Simulation summary

We ran DFT-r2SCAN on trigonal Pa$_2$NpO$_6$ (P-3m1, trigonal) and found that its minimum protactinium–oxygen bond distance d$_{min}$ is 2.20 Å and its minimum neptunium–oxygen bond distance d$_{min}$ is 2.43 Å. We ran r2SCAN+rVV10 on CaF$_2$(110) [Fm-3m]/ZrN(100) [Fm-3m] (remark: this method missed its lab check) and found that its film material's bulk static relative permittivity normal to the interface is 7.05 and its electronic contribution to the film material's bulk dielectric constant along the normal is 2.20. When monoclinic Cs$_3$BAs$_2$ (C2/c, monoclinic) (at 300 K) is calculated with r2SCAN+rVV10, the third- to second-order force ratio F$_3$/F$_2$ in percent at classical thermal displacements is 24, the percentage contribution of four-phonon processes to the scattering of heat-carrying phonons is 16 and the coherences' conductivity κ$_C$ as a percentage of total lattice thermal conductivity is 25. When cubic YPt$_7$ (Fm-3m, cubic) is calculated with DFT-r2SCAN, the N(E$_F$) with SOC is 0.99 per eV per atom and the E$_{coh}$ with spin-orbit coupling is 5.49 eV per atom. When RbTbTe2 (#166) is calculated with r2SCAN+rVV10, the conduction-band density-of-states effective mass is 1.3 m_e, the electron effective density of states (Nc) at 300 K is 3.8e+19 cm^-3, the spacing of the two lowest CBs is 1.95 eV, the hole mass is 0.52 m_e, the density of states effective mass of holes is 1.0 m_e and the N$_v$ at 300 K is 2.7e+19 cm^-3. We ran DFT-r2SCAN on orthorhombic Ir$_2$Si (Pnma, orthorhombic) and found that its density of states at the Fermi level is 0.45 per eV per atom. When rhombohedral RbAgF$_2$ (R-3m, rhombohedral) is calculated with BEEF-vdW, the calculated E$_g$ (direct) is 3.428 eV. We ran DFT-r2SCAN on monoclinic Cu$_3$RhF$_9$ (Cc, monoclinic) and found that its shear modulus G is 16.7 GPa, its modulus of elasticity in tension is 43.8 GPa, its Poisson coefficient is 0.32, its crystallographic density D$_x$ is 4.73 g/cm³, its K is 33.3 GPa and its universal anisotropic index is 2.5. We ran DFT-r2SCAN on tetragonal BaSrBr$_2$F$_2$ (P4mm, tetragonal) and found that its mean atoms-in-molecules (AIM) basin volume for Ba is 23.9 Å3, its mean atoms-in-molecules (AIM) basin volume for Sr is 18.1 Å3, its mean atoms-in-molecules (AIM) basin volume for Br is 35.8 Å3 and its mean atoms-in-molecules (AIM) basin volume for F is 14.3 Å3. When one germanium and one ruthenium atom with their lattice sites swapped in cubic Sc$_4$Ru$_7$Ge$_6$ (Im-3m, cubic) (charge: 0) is calculated with DFT-r2SCAN, the site-exchange energy for two neighboring atoms is 1.10 eV. When a neutral Hf vacancy (4-fold site) in HfSnS3Te (Cm) (24-atom cell, from the pure elements) is calculated with HSE06+D3(BJ) (remark: doubtful: it includes the strain energy of another functional's geometry), the formation energy is 5.9 eV. When cubic TiFeRuIr (F-43m, cubic) is calculated with DFT-r2SCAN, the reflectance at a wavelength of 450 nm is 62 %, the reflectance at a wavelength of 550 nm is 55 %, the reflectance at a wavelength of 633 nm is 56 % and the reflectance at a wavelength of 650 nm is 58 %. We ran DFT-r2SCAN on the (211) face of cubic FeGe$_2$ (Fm-3m, cubic) and found that its vacuum work function is 4.7 eV. We ran DFT-r2SCAN on tetragonal LaFe$_2$Al$_2$B (P4/mmm, tetragonal) and found that its L* is 73, its CIELAB red-green coordinate a* is -1, its yellowness (b*) is 1 and its chroma in the CIE L*a*b* colour space is 1. We ran DFT-HSE06 on hexagonal BaTiO3 (P63/mmc) (remark: without LO-TO splitting) and found that its maximum zone-center phonon frequency (no LO-TO splitting) is 795 1/cm. When BaTiO3 (tetragonal perovskite, P4mm) is measured, the highest zone-centre phonon is 520 cm⁻¹ (powder, 300 K, Raman spectroscopy). We ran DFT-r2SCAN on rhombohedral SrPt$_2$In (R-3m, rhombohedral) and found that its density of states at the Fermi level is 0.35 per eV per atom. We ran r2SCAN with HSE06 band edges on a Ge-on-S antisite defect (Ge$_\text{S}$) in orthorhombic Mg$_2$GeS$_4$ (Pnma, orthorhombic) (site 8d at 0.17 0.52 0.25) and found that its E(0/-) - E$_{VBM}$ is 2.55 eV, its E$_{CBM}$ - E(0/-) is 0.94 eV, its E(-/2-) - E$_{VBM}$ is 3.30 eV and its E$_{CBM}$ - E(-/2-) is 0.19 eV. We ran MACE-MPA-0 (machine-learned potential) on LaAlOSe2 (C2/m) and found that its V/N is 19 Å³ per atom. We ran MACE-MPA-0 (machine-learned potential) on tetragonal TiTa$_2$Fe$_3$ (P4/mmm, tetragonal) and found that its lowest zone-center optical phonon frequency (negative if imaginary) is 78.76 1/cm. We ran DFT-r2SCAN on the (100) face of orthorhombic Sc$_5$In$_2$Te$_2$ (Cmce, orthorhombic) (Te-terminated, with 2 Sc beneath) and found that its outward displacement of the outermost Te atoms relative to the slab centre is 0.05 Å. When LaCu2Al2 (I4/mmm) is calculated with DFT-r2SCAN, the absorption cross section per unit volume of a small sphere in water from 400 to 700 nm is 23 μm²/μm³ and the absorption cross section per unit volume of a small sphere in water from 700 to 1350 nm is 6.2 μm²/μm³. We ran r2SCAN+rVV10 on monoclinic K$_2$NpBr$_2$Cl$_4$ (C2/m, monoclinic) and found that its m$_n$* at 19° to the bc-plane normal is 6.8 m_e, its electron mass parallel to the b-axis is 12 m_e and its conduction-band effective mass at 19° from the c axis is 18 m_e. We ran DFT-r2SCAN on orthorhombic Sc$_5$TiNi$_6$ (Immm, orthorhombic) and found that its V$_{zz}$(Ti) is -0.52 ×10²¹ V/m², its EFG asymmetry parameter η at the Ti site is 0.53, its size of the Ti NMR quadrupolar coupling C$_Q$ is 3.10 MHz and its highest pure quadrupole resonance frequency of titanium is 0.645 MHz. When negative charge carriers (e⁻) in wurtsalt ZnZrN$_2$ is calculated with r2SCAN + SOC, the highest power factor normalised by the relaxation time at 300 K is 56 ×10¹⁰ W/(m K² s), the highest power factor normalised by the relaxation time at 600 K is 97 ×10¹⁰ W/(m K² s) and the highest power factor normalised by the relaxation time at 900 K is 120 ×10¹⁰ W/(m K² s).